[r2SCAN] Li3Zr3TiNi4In3Pb (space group Cm, No. 8), temperature: 300: c-axis κ_lat at 300 K from first-principles Boltzmann transport (r²SCAN) = 4.58 W/(m·K)
[r2SCAN] Ge3P5 (space group C2/m, No. 12), temperature: 300: c-axis κ_lat at 300 K from first-principles Boltzmann transport (r²SCAN) = 3.33 W/(m·K)
[r2SCAN] ordered Ga0.25Al0.75N (space group P-43m, No. 215), temperature: 300: c-axis κ_lat at 300 K from first-principles Boltzmann transport (r²SCAN) = 123.15 W/(m·K)
[r2SCAN] hexagonal Li2O2 (space group P63/mmc), temperature: 300, grain: 20: c-axis κ_lat at 300 K from first-principles Boltzmann transport (r²SCAN) = 5.67 W/(m·K)
[r2SCAN] Sc2O3 (space group R-3c, No. 167), temperature: 300: c-axis κ_lat at 300 K from first-principles Boltzmann transport (r²SCAN) = 15.68 W/(m·K) [experiment: Sc2O3 (bixbyite, Ia-3): thermal conductivity 17 W/(m K) (298 K)]
[r2SCAN] SrNb2Se4 (space group Pbcm, No. 57), temperature: 300: c-axis κ_lat at 300 K from first-principles Boltzmann transport (r²SCAN) = 5.76 W/(m·K)
[r2SCAN] rock-salt CaO, temperature: 300: c-axis κ_lat at 300 K from first-principles Boltzmann transport (r²SCAN) = 28.24 W/(m·K) [experiment: thermal conductivity 30 W/(m K) (300 K)]
[r2SCAN] BeB2S4 (space group I-4), temperature: 300: c-axis κ_lat at 300 K from first-principles Boltzmann transport (r²SCAN) = 67.10 W/(m·K)
[r2SCAN] TlCu2Se3 (space group C2/m, No. 12), temperature: 300, grain: 20: c-axis κ_lat at 300 K from first-principles Boltzmann transport (r²SCAN) = 0.30 W/(m·K)
[r2SCAN+rVV10] ordered Hg0.5Cd0.5Se (space group P-4m2, No. 115), temperature: 300: c-axis κ_lat at 300 K from first-principles Boltzmann transport (r²SCAN) = 0.53 W/(m·K)
[r2SCAN] Al2BiP (space group I-42d, No. 122), temperature: 300: c-axis κ_lat at 300 K from first-principles Boltzmann transport (r²SCAN) = 20.30 W/(m·K)
[r2SCAN] MgRhIrS4 (space group Imma, No. 74), temperature: 300: c-axis κ_lat at 300 K from first-principles Boltzmann transport (r²SCAN) = 22.61 W/(m·K)
[r2SCAN] 2H delafossite CuAlO2, temperature: 300, grain: 20: c-axis κ_lat at 300 K from first-principles Boltzmann transport (r²SCAN) = 78.87 W/(m·K) [experiment: CuAlO2 (delafossite, R-3m): thermal conductivity 3.5 W/(m K) (298 K, bulk material)]